Calculated properties

formula  symmetry  case  theory  result  observed
VCoSb  F-43m  -  PBE  theoretical band gap 0.0 eV  -
rutile MnF2  -  -  PBEsol+U  highest spin moment of any atom 4.682 μ_B  ordered moment 5.04 μB (rutile, single crystal, for Mn, high-energy nonresonant magnetic x-ray diffraction)
InAl2N3  P3m1  at the lattice parameters of GaAl2N3  PBEsol  average nearest-neighbor distance 1.853 Å; average of the 4 shortest interatomic distances from the In site 2.030 Å  -
D03 TbMg3  -  -  PBEsol  mean linear thermal expansion coefficient at room temperature (full QHA, PBEsol) 19.8 ×10⁻⁶ K⁻¹; proportion of the expansion from γ > 0 modes offset by γ < 0 modes at room temperature in PBEsol 0.0 %; (∂T/∂P)_S at room temperature from PBEsol 9.9 K/GPa  -